Computed values

LaPdHg (#189) / DFT (r2SCAN) / wavelength (dip in reflectance) 460 nm / reflectance (dip in reflectance) 38 %
Y2ZrN3 (#164) / DFT (r2SCAN) / resistivity at 300 K of a square wire 8 nm wide in r2SCAN, with any correction for spin-orbit coupling 36.0 μΩ cm / Drude lifetime of the electrons at 300 K in r2SCAN, with any correction for spin-orbit coupling 10.6 fs / phonon-limited resistivity at 77 K by Ziman's formula in r2SCAN, with any correction for spin-orbit coupling 1.32 μΩ cm / plasma energy in r2SCAN, with any correction for spin-orbit coupling 4.68 eV / rise of the phonon-limited resistivity with temperature at 300 K in r2SCAN, with any correction for spin-orbit coupling 0.464 % per K / ratio of the highest to the lowest resistivity by direction in r2SCAN, with any correction for spin-orbit coupling 1.86
W7MoSe16 (#187) / r²SCAN+rVV10 and r²SCAN / electron Frohlich coupling 0.018 / electron polaron binding 0.60 meV / electron polaron mass 0.69 m_e / hole Frohlich coupling 0.020 / hole polaron binding 0.67 meV / hole polaron mass 0.85 m_e
Ba2Co2Ge2C (#2) / DFT (r2SCAN) / net moment 0.00 μB per atom
DyH2 (#225) / DFT-PBEsol / lattice constant a 5.197 Å / density 7.786 g/cm³ / mean distance to the nearest neighbour 2.250 Å / shortest distance between two atoms 2.250 Å [experimental value: a = 5.201 Å (fcc), density 7.76 g/cm³ (fluorite)]
Ca4GaBi (#15) / DFT (r2SCAN) / site moments (Ga) 0.03 μB / site moments (Bi) 0.03 μB
GaScIn2N4 (I-4m2) / PET-OMAD-S (machine-learned potential) / energy of formation -0.42 eV per atom
Mg5NiIn (#123), -0.75% biaxial strain in the (001) plane / DFT (r2SCAN) / lattice constant a 4.439 Å / lattice constant c 7.164 Å / density 3.470 g/cm³ / mean distance to the nearest neighbour 2.768 Å / shortest distance from In to its first shell of neighbours 3.095 Å / longest distance from In to its first shell of neighbours 3.139 Å
Cu2ScTe3 (C2/m) / r²SCAN+rVV10 / resistivity times mean free path along worst axis 67.0 ×10⁻¹⁶ Ω m²
Bi2WO6 (P42/mnm), electrons / HSE06+SOC / highest power factor over relaxation time (300 K) 6.6 ×10¹⁰ W/(m K² s) / highest power factor over relaxation time (600 K) 17 ×10¹⁰ W/(m K² s) / highest power factor over relaxation time (900 K) 31 ×10¹⁰ W/(m K² s)
Sr4ZnGa3 (#44) / DFT (r2SCAN) (remark: metallic, and in good metals electrons carry most of the heat) / bulk over shear modulus 1.99 / longitudinal sound speed 3.43 km/s / transverse sound speed 1.88 km/s / mean sound speed 2.10 km/s / Debye temperature 199 K / minimum lattice thermal conductivity 0.40 W/(m K)
RhSbSe (#198), Rh monovacancy, in the growth that favours it most / r²SCAN with HSE06 band edges / formation energy with Fermi level at valence band top (charge 0) 2.21 eV / formation energy with Fermi level at valence band top (charge -1) 2.81 eV / formation energy with Fermi level at valence band top (charge -2) 3.73 eV / formation energy with Fermi level at valence band top (charge -3) 4.69 eV
Na3Li3MgCl8 (#166) / DFT (r2SCAN) / field gradient Vzz (Na) -0.34 ×10²¹ V/m² / field gradient's asymmetry (Na) 0.01 / quadrupole coupling size (Na) 0.864 MHz / highest NQR line (Na) 0.432 MHz / field gradient Vzz (Li) 0.012 ×10²¹ V/m² / field gradient's asymmetry (Li) 0.32
HgGaBr4 (#2), on the lattice of HgGaCl4 / r²SCAN+D3(BJ) / mean distance to the nearest neighbour 2.358 Å / mean distance from the Br site to its first shell of neighbours 2.386 Å
LaInO3 (#74), conduction-band electrons / HSE06+SOC / highest power factor over relaxation time (300 K) 2.8 ×10¹⁰ W/(m K² s) / highest power factor over relaxation time (600 K) 7.7 ×10¹⁰ W/(m K² s) / highest power factor over relaxation time (900 K) 14 ×10¹⁰ W/(m K² s)
NaVCl2F4 (#12) / DFT (r2SCAN) / electrons per atom (filled shells, V 3d) 2.8 / band centre from the valence band top (filled shells, V 3d) -4.12 eV / electrons per atom (filled shells, Cl 3p) 5.3 / band centre from the valence band top (filled shells, Cl 3p) -0.76 eV / electrons per atom (filled shells, F 2p) 5.5 / band centre from the valence band top (filled shells, F 2p) -3.35 eV
Bi4Te3Se3 (#8) / r²SCAN+rVV10 shifted to the HSE06 gap / calculated onset above band gap 0.44 eV / onset of direct absorption at 10 per μm 1.62 eV / direct absorption at 589 nm 41 per μm / efficiency of an ideal solar cell 0.5 μm thick by direct absorption 16.4 %
low cristobalite (SiO2) / hybrid DFT (HSE06) / volume 15.1 Å³ per atom [experimental value: volume 14.35 Å³/atom (diffraction)]
NaYS2 (0001)/CaS (100) junction, coincidence cell 2 / r²SCAN+rVV10 with HSE06 band edges / valence offset (film less substrate) 0.728 eV / conduction offset (film less substrate) 0.514 eV
V2Mo3 (#166) / DFT (r2SCAN) / interband ε2 (0.5 eV) 74 / interband ε2 (0.75 eV) 62 / interband ε2 (1 eV) 50 / interband ε2 (1.25 eV) 40 / interband ε2 (1.5 eV) 32 / interband ε2 (2 eV) 29
TaCoRh2 (#123) / DFT (r2SCAN) / site moments (Ta) -0.21 μB / site moments (Co) 1.70 μB / site moments (Rh) 0.18 μB
R-3m Bi2Se3(0001) on I4/mcm CsN3(101), fit 2 / r²SCAN+rVV10 with HSE06 band edges / valence offset (film less substrate) 0.421 eV / conduction offset (film less substrate) -4.76 eV
K4Pa3USe8 (R-3m) / r²SCAN+rVV10 / volume 29.1 Å³ per atom
Ca2AgSn8 (#123) / DFT (r2SCAN) / interband ε2 (0.5 eV) 170 / interband ε2 (0.75 eV) 106 / interband ε2 (1 eV) 70 / interband ε2 (1.25 eV) 43 / interband ε2 (1.5 eV) 32 / interband ε2 (2 eV) 17